Simulation summary

At the r2SCAN level, cubic Au [Fm-3m, no. 225] shows a DOS near EF (about ±0.4 eV) of 0.288 states/eV per atom.
At the HSE06, of the electrons alone, at long wavelengths level, two-layer pseudowollastonite (CaSiO3) [C2/c, no. 15] shows a n_max − n_min of 0.038 and a refr. index of 1.617. In experiments on it, the refractive index is 1.611 (pseudowollastonite, at 589 nm). In experiments on CaSiO3 (wollastonite, P-1), the size of the birefringence is 0.014 (at 589 nm, gamma minus alpha).
At the HSE06 level, tetragonal PuAsSe [P4/nmm, no. 129] shows a maximum atomic magnetic moment μ_max of 4.79 μB, a μ0M of 0.00 T and an energy change from FM to the most stable non-FM ordering of -12 meV per magnetic atom.
According to r2SCAN, hexagonal Sr3Mg3CuTl2 [P-62m, no. 189] has a maximum atomic magnetic moment μ_max of 0.04 μB, a μ0M of 0.04 T and a magnitude of the spin polarization at the Fermi level of 12 %.
According to r2SCAN, rhombohedral Ba2ScNbO6 [R-3m, no. 166] has a formation energy of -3.40 eV/atom.
At the PBEsol level, tetragonal HgZn2SSe2 [I-4m2, no. 119] shows a formation energy of -0.53 eV/atom.
At the PBEsol level, tetragonal AgAl [I41/amd, no. 141] shows a D_calc of 6.893 g/cm³, an average nearest-neighbor distance of 2.815 angstrom, a unit-cell parameter a of 3.981 angstrom, a unit-cell edge length c of 8.201 angstrom and an average of the 12 shortest interatomic distances from the Ag site of 2.843 angstrom.
At the r2SCAN level, tetragonal V6FeP [I4/mmm, no. 139] shows a D_calc of 6.47 g/cm³, an energy relative to the most stable decomposition products of 112 meV per atom, an atomization energy per atom of 4.81 eV/atom and a density of states at the Fermi level of 0.51 per eV per atom.
At the LDA level, NiCu2Zn [P4/mmm] shows a V/N of 11.0 A^3/atom. In the lab, it shows a volume of 12.01 Å³/atom (diffraction).
At the HSE06 level, rocksalt CaTe (at 4 GPa) shows a calculated lowest direct bandgap of 3.374 eV.
According to r2SCAN+rVV10, orthorhombic PtO2 [Cmmm, no. 65] (non-spin-polarized) has a V/N of 12.5 A^3/atom.
According to rev-vdW-DF2, tetragonal ZrI [P4/nmm, no. 129] has a V/N of 27.2 A^3/atom.
At the r2SCAN+rVV10 level, hexagonal BaAuSi [P63/mmc, no. 194] shows a calculated band-gap energy of 0.00 eV.
According to the RPA on formation and cohesion (on PBEsol's orbitals), hexagonal Li5Ni3N3 [P-62m, no. 189] has a RPA formation energy of -0.32 eV/atom.
According to r2SCAN+rVV10, trigonal La2GeI2 [P-3m1, no. 164] has a maximum eigenvalue of the hole effective-mass tensor of 20.15 m0, a splitting between the top two valence bands at the VBM of 0.00 eV, a minimum interband spacing to the next-higher band over near-edge electron states of 1.63 eV, a minimum VB1–VB2 splitting over states near the VBM of 0.00 eV and a mean in-plane effective mass of holes mh* of 0.86 m0.
According to HSE06, tetragonal In2TeSe4 [I4/m, no. 87] has a calculated band-gap energy of 2.05 eV.